Reported measurements

By experiment, one obtains for YbHg2 (P-3m1, Z = 1, diffraction) a cell volume V of 73 Å³.
Measurements on MnSe (alpha, NaCl type, Fm-3m, Z = 4) yield a cell volume V of 163 Å³.
Measurements on C4H4O3N2 (P-1, Z = 2, 150 K, diffraction) yield a cell volume V of 236 Å³.
Measurements on PbPt3 (L1_2 (AuCu3 type), Pm-3m, 4 atoms per cell) yield a cell volume V of 66 Å³.
Measurements on SrMn2Sb2 (trigonal CaAl2Si2-type, P-3m1, Z = 1, 300 K, hexagonal setting, powder XRD) yield a cell volume V of 141 Å³.
Measurements on Rb2Hg2PdCl8 (C2/m, 26 atoms per cell, diffraction) yield a cell volume V of 724 Å³.
By experiment, one obtains for SrNi4Sn2 (I4/mcm, 28 atoms per cell, cell quoted from ICSD entry 418131) a cell volume V of 483 Å³.
Measurements on CuAgS (Cmcm, Z = 4, diffraction) yield a cell volume V of 216 Å³.
By experiment, one obtains for SiO2 (P41212, 12 atoms per cell, single crystal, single-crystal X-ray diffraction) a cell volume V of 172 Å³.
Measurements on ErBi2BrO4 (P4/mmm, 8 atoms per cell, diffraction) yield a cell volume V of 136 Å³.
Measurements on BaCr2As2 (tetragonal ThCr2Si2 type, I4/mmm, 10 atoms per cell, literature experimental lattice parameter) yield a cell volume V of 214 Å³.
By experiment, one obtains for Zn4B6O13 (I-43m, 46 atoms per cell, 160 K, diffraction) a cell volume V of 417 Å³.
Measurements on Ca3InN (cubic, Pm-3m, Z = 1) yield a cell volume V of 124 Å³.
Measurements on CaAgAs (P-62m, 9 atoms per cell, powder XRD) yield a cell volume V of 192 Å³.
Measurements on ScSi (Cmcm, 8 atoms per cell, powder, experimental cell quoted from ICSD 42946) yield a cell volume V of 144 Å³.
Measurements on TiGaNi (P-62m, Z = 3, diffraction) yield a cell volume V of 127 Å³.
Measurements on CaFe2As2 (tetragonal ThCr2Si2-type, I4/mmm, Z = 2, single crystal, 300 K) yield a cell volume V of 177 Å³.
By experiment, one obtains for NH4H2PO4 (tetragonal, KH2PO4 type, I-42d, 48 atoms per cell, 298 K) a cell volume V of 424 Å³.
By experiment, one obtains for SrCuP2O7 (P21/c, 44 atoms per cell, 293 K, diffraction) a cell volume V of 544 Å³.
By experiment, one obtains for CeGeO4 (scheelite type, I41/a, 24 atoms per cell) a cell volume V of 285 Å³.
Measurements on Na5Ga3F14 (P21/c, 44 atoms per cell, 293 K, diffraction) yield a cell volume V of 546 Å³.
By experiment, one obtains for BaAu (Pnma, 8 atoms per cell, diffraction) a cell volume V of 263 Å³.
Measurements on GdVO4 (I41/amd, 24 atoms per cell, diffraction) yield a cell volume V of 327 Å³.
By experiment, one obtains for AlAgO2 (P63/mmc, Z = 2, diffraction) a cell volume V of 89 Å³.